Computed values

r²SCAN+rVV10 gives La3GaTe2 [Fddd] a density of states at the Fermi level with spin-orbit coupling of 0.29 per eV per atom.
r2SCAN meta-GGA gives C4HfZr4 [No. 87] a density ρ of 7.54 g/cm3, an E_hull (compound itself excluded from the hull) of 36 meV atom⁻¹, a cohesive energy of 7.56 eV per atom and a DOS(EF) of 0.24 per eV per atom.
a hybrid's calculation of manganese's light (HSE06 ΔSCF on r²SCAN+U's structure, scaled to measurement) predicts that Li2SrBr4 [Imma] has a Mn²⁺ emission energy of 2.07 eV.
r2SCAN meta-GGA predicts that La5Zn [No. 123] has a reflectance (λ = 450 nm) of 67 %, a reflectance (λ = 550 nm) of 64 %, a reflectance (λ = 633 nm) of 63 % and a reflectance (λ = 650 nm) of 64 %.
r2SCAN meta-GGA predicts that CaGeZn [No. 194] has an atomic volume of 21.9 Å^3/atom.
r²SCAN and r²SCAN+rVV10 gives Cd4Se3S [Pmn21] (remark: signs depend on the cell's orientation) a linear electrooptic coefficient r33 (ionic term) of 1.09 pm/V, a linear electrooptic coefficient r23 (ionic term) of -0.55 pm/V, a linear electrooptic coefficient r13 (ionic term) of -0.53 pm/V, a linear electrooptic coefficient r51 (ionic term) of -0.50 pm/V and a linear electrooptic coefficient r42 (ionic term) of -0.49 pm/V.
r2SCAN meta-GGA predicts that BaCaAuSi3 [Fmmm] has a real permittivity ε′ at 633 nm of 13 and an imaginary part of the dielectric constant at a wavelength of 633 nm of 16.
HSE06 hybrid DFT predicts that C12H8CdN2O4S [No. 113] has a calculated direct gap Eg^dir of 3.28 eV and a calculated band-gap energy (incl. SOC) of 3.28 eV.
r2SCAN meta-GGA gives Ir2MgSc2 [No. 71] an unscreened plasma energy of the conduction electrons of 3.95 eV, a minimum unscreened plasma energy over polarizations of 3.40 eV, a lowest-energy plasmon of 10.95 eV, a percentage of solar radiation absorbed by an opaque slab of 46 %, a daylight transmittance of a 10 nm film of 27 % and a width of the energy range where the principal components of Re ε differ in sign of 0.00 eV.
r²SCAN+rVV10 predicts that HgBF4 [C2/m] has an electron effective mass along a direction 2° from [101] of 0.80 m₀, a b-axis electron effective mass of 0.97 m₀ and an electron effective mass along a direction 10° from [10−1] of 1.2 m₀.
DD-RSH-CAM gives Br vacancy in PbIBr [Pnma] (remark: further charges may be stable) an ε(+/-) − Ev of 2.71 eV and an Ec − ε(+/-) of 0.92 eV.
DFT (PBEsol) gives Hf3AuCu2Zn3 [P-62m] an atomic volume of 16.1 Å^3/atom.
r2SCAN meta-GGA predicts that K2Cu2HfSe4 [C2/m] has an unsigned quadrupole coupling constant (QCC) of Cu of 7.45 MHz, a highest ν_NQR(Cu) of 4.08 MHz, a main component Vzz of the EFG tensor at Hf of -9.51 ×10²¹ V/m², a η of the EFG at Hf of 0.39, an unsigned quadrupole coupling constant (QCC) of Hf of 775 MHz and a highest ν_NQR(Hf) of 163 MHz.
r²SCAN+rVV10 with HSE06 band edges gives Ti2AlC(0001) [P6_3/mmc] on top of KErTe2(10-14) [R-3m] (remark: this method failed a lab check: a barrier's change between two metals on one substrate; 4f levels left out) an n-SBH of 0.22 eV and a p-SBH of 1.43 eV.
r²SCAN+rVV10 predicts that Hf3Te2 [I4/mmm] has a mean vibrational wavenumber of the Hf sublattice of 117 cm-1 and a mean vibrational wavenumber of the Te sublattice of 123 cm-1.
r2SCAN meta-GGA gives Ca3FN3Si [No. 15] an atomic volume of 13.7 Å^3/atom.
r²SCAN+rVV10 predicts that TlGe2PH4Cl6 [P21] has a density ρ of 3.31 g/cm3, an E_hull (compound itself excluded from the hull) of 1 meV atom⁻¹ and a cohesive energy of 2.97 eV per atom.
r²SCAN+rVV10 gives Se4SiSn2 [No. 14] a ΔEf of -0.49 eV per atom.
r2SCAN meta-GGA predicts that AsLiO5Sn [No. 15] has an atomic volume of 12.7 Å^3/atom.
HSE06 hybrid DFT gives L11 CuPt ((11-20) biaxial strain, ε = +4.5%) a N(E) within ~0.2 eV of EF of 0.323 states/eV per atom, an average Fermi velocity of 10.28 10⁵ m/s, a ΔE vs. the undeformed cell of 60.10 meV atom⁻¹ and an avg. in-plane stress (+ = tension) of 14.44 GPa.
DFT (PBEsol) gives AlGaTa16 [No. 12] an atomic volume of 17.4 Å^3/atom.
r2SCAN meta-GGA gives NbRuSi [No. 62] a calculated band-gap energy of 0.00 eV. Experiment gives NbRuSi (TiFeSi type, oI36, Ima2) a band gap of 0 eV (a metal, no gap).
r²SCAN+rVV10 gives In8N7Sr19 [No. 225] a magnetic moment per atom of 0.00 μB per atom.
PET-OMat-S (machine-learned potential) gives CoMnNiTl [No. 216] an atomic volume of 14.2 Å^3/atom.